Reported measurements

- C9H11AlO2S (P-1, 48 atoms per cell, 163 K, diffraction): unit cell volume (measured) 530.1 Å³, or 11.04 Å³ per atom
- MnSe (Fm-3m, Z = 4, powder, X-ray diffraction): unit cell volume (measured) 163 Å³, or 20.38 Å³ per atom
- Mn5Ge3 (D8_8, P63/mcm, 16 atoms per cell): unit cell volume (measured) 226 Å³, or 14.12 Å³ per atom
- FePH3C2O4 (Pmn21, Z = 2, 293 K, diffraction): unit cell volume (measured) 267.9 Å³, or 12.18 Å³ per atom
- HgC2N2 (I-42d, 40 atoms per cell, diffraction): unit cell volume (measured) 836.2 Å³, or 20.90 Å³ per atom
- DyAl3(BO3)4 (huntite, R32, hexagonal axes, Z = 3): unit cell volume (measured) 543 Å³, or 9.05 Å³ per atom
- BaTe2H2O8 (P21/c, 52 atoms per cell, 295 K, diffraction): unit cell volume (measured) 669.1 Å³, or 12.87 Å³ per atom
- NaCoH2C3O7 (P21/c, Z = 4, 293 K, diffraction): unit cell volume (measured) 631.5 Å³, or 11.28 Å³ per atom
- LaAs (NaCl type, Fm-3m, Z = 4): unit cell volume (measured) 232.7 Å³, or 29.09 Å³ per atom
- Mg7Si2O14H6 (phase A, P63, 58 atoms per cell): unit cell volume (measured) 512.2 Å³, or 8.83 Å³ per atom
- NaRh2O4 (Pnma, 28 atoms per cell, diffraction): unit cell volume (measured) 294.2 Å³, or 10.51 Å³ per atom
- RbO2 (I4/mmm, Z = 2, 293 K, X-ray powder diffraction): unit cell volume (measured) 124.4 Å³, or 20.74 Å³ per atom
- CrBr3 (R-3, hexagonal axes, Z = 6, diffraction): unit cell volume (measured) 617.7 Å³, or 25.74 Å³ per atom
- Nb (bcc, Im-3m, 2 atoms per cell): unit cell volume (measured) 36.17 Å³, or 18.08 Å³ per atom
- BeSO4(H2O)4 (tetragonal H4_3, I-4c2, 72 atoms per cell): unit cell volume (measured) 691.4 Å³, or 9.60 Å³ per atom
- LaF3 (hexagonal LaF3 type, P-3c1, Z = 6): unit cell volume (measured) 328.8 Å³, or 13.70 Å³ per atom
- Ba2In2O5 (Ima2, 36 atoms per cell, diffraction): unit cell volume (measured) 610.9 Å³, or 16.97 Å³ per atom
- Ni4W (I4/m, 10 atoms per cell, diffraction): unit cell volume (measured) 116.7 Å³, or 11.67 Å³ per atom
- NaUBO5 (Pbcm, 32 atoms per cell, diffraction): unit cell volume (measured) 424.9 Å³, or 13.28 Å³ per atom
- NaY3SiS7 (hexagonal, P63, Z = 2, single crystal): unit cell volume (measured) 471.3 Å³, or 19.64 Å³ per atom
- Mn6Ni16Si7 (Mg6Cu16Si7-type cubic G-phase, Fm-3m, 116 atoms per cell, 100 K, neutron powder diffraction): unit cell volume (measured) 1376 Å³, or 11.87 Å³ per atom
- ThCrB4 (Pbam, Z = 4, diffraction): unit cell volume (measured) 258.2 Å³, or 10.76 Å³ per atom
- RbAmO2CO3 (hexagonal, P63/mmc, 16 atoms per cell, single crystal): unit cell volume (measured) 237.5 Å³, or 14.84 Å³ per atom
- AuCd (CsCl type (B2), Pm-3m, 2 atoms per cell): unit cell volume (measured) 36.83 Å³, or 18.41 Å³ per atom